Computed values

Within r²SCAN, the potassium manganese oxide K2Mn3O7 (P-1) is found to have a total magnetic moment per atom of 0.00 μB/atom.
Within r²SCAN+rVV10, CaPb2CdTe2O12 (P-3) is found to have a total magnetic moment per atom of 0.00 μB/atom.
Within r²SCAN+rVV10, the gallium aluminum sulfide GaAlS3 (Cc) is found to have a total magnetic moment per atom of 0.00 μB/atom.
the cesium magnesium chromium fluoride CsMgCrF6 (P312) was studied in r²SCAN+U, where its total magnetic moment per atom equals 0.33 μB/atom.
Within r²SCAN+U, the lanthanum uranium oxide LaU2O6 (P21) is found to have a total magnetic moment per atom of 0.33 μB/atom.
Within TASK, the zirconium titanium vanadium sulfide Zr2TiVS8 (P-3m1) is found to have a total magnetic moment per atom of 0.08 μB/atom.
Within HSE, corundum-type Ga2O3 is found to have a total magnetic moment per atom of 0.00 μB/atom.
Within MS0, the manganese beryllium zinc oxide MnBeZn2O4 (I-42m) is found to have a total magnetic moment per atom of 0.62 μB/atom.
In2NbO3 (P-3) was studied in r²SCAN, where its total magnetic moment per atom equals 0.00 μB/atom.
the barium lead telluride BaPbTe2 (P41212) was studied in r²SCAN+rVV10, where its total magnetic moment per atom equals 0.00 μB/atom.
Hf3In4 (P4/mbm) was studied in r²SCAN, where its total magnetic moment per atom equals 0.00 μB/atom.
Within TASK, NaFeO6Br (P312) is found to have a total magnetic moment per atom of 0.22 μB/atom.
Within r²SCAN, the manganese cobalt ruthenium arsenide Mn3CoRu2As3 (Amm2) is found to have a total magnetic moment per atom of 1.28 μB/atom.
Within r²SCAN, CaCuZnMnSe4 (Pm) is found to have a total magnetic moment per atom of 0.00 μB/atom.
Within DFT-LDA, the chromium chloride CrCl3 (R-3c) (fixed MoCl3 cell) is found to have a total magnetic moment per atom of 0.00 μB/atom. When unstrained CrCl3 (rhombohedral low-temperature phase, R-3) is measured, the saturation moment per atom is 0.75 μB (in a saturating field, 2 K, magnetization).
Within GGA-PBEsol, the yttrium iridium oxide Y3IrO7 (Cmcm) is found to have a total magnetic moment per atom of 0.16 μB/atom.
CeSi (Pnma) was studied in r²SCAN (remark: the magnetic order is undecided), where its total magnetic moment per atom equals 0.73 μB/atom. Experimentally, CeSi (Pnma) has a saturation moment per atom of 0.875 μB (orthorhombic FeB-type, single crystal).
Within PBEsol+SOC, the Co-Ga compound Co4Ga (I4/m) (↑↓↑↓ spin stacking of (001) planes) is found to have a total magnetic moment per atom of 0.00 μB/atom.
the manganese germanide MnGe2 (P4/mmm) (↑↓↑↓ spin stacking of (001) planes) was studied in GGA-PBEsol, where its total magnetic moment per atom equals 0.00 μB/atom.
the strontium magnesium oxide SrMg2O3 (P-3m1) was studied in r²SCAN, where its total magnetic moment per atom equals 0.00 μB/atom.
the iron indium chromium oxide FeInCr2O8 (C2/m) was studied in r²SCAN+U, where its total magnetic moment per atom equals 0.25 μB/atom.
the strontium nickel fluoride SrNi2F8 (C2) was studied in r²SCAN+U, where its total magnetic moment per atom equals 0.18 μB/atom.
CrNiPd4 (C2/m) was studied in r²SCAN, where its total magnetic moment per atom equals 0.23 μB/atom.
the lithium copper aluminum oxide Li4CuAl3O8 (R-3m) was studied in r²SCAN, where its total magnetic moment per atom equals 0.00 μB/atom.
Within r²SCAN+U, SrLaMnFeO6 (Cm) is found to have a total magnetic moment per atom of 0.80 μB/atom.
Within r²SCAN+U, Mn2Mo3O8 (P63mc) is found to have a total magnetic moment per atom of 0.00 μB/atom.
Within r²SCAN, rhombohedral LaOF is found to have a total magnetic moment per atom of 0.00 μB/atom.
Within r²SCAN, the Hf-Ta-Mn compound HfTa5Mn6 (Cmmm) is found to have a total magnetic moment per atom of 0.00 μB/atom.
the gadolinium scandium oxide GdScO2 (R-3m) was studied in r²SCAN50, where its total magnetic moment per atom equals 1.75 μB/atom.
Within r²SCAN+rVV10, Ta2Pd3Te5 (Pnma) is found to have a total magnetic moment per atom of 0.00 μB/atom.
Within MS2, tetragonal KO2 (I4/mmm) (remark: in its own antiferromagnetic order) is found to have a total magnetic moment per atom of 0.00 μB/atom.
Within r²SCAN, RbOs(BO3)2 (R-3) is found to have a total magnetic moment per atom of 0.00 μB/atom.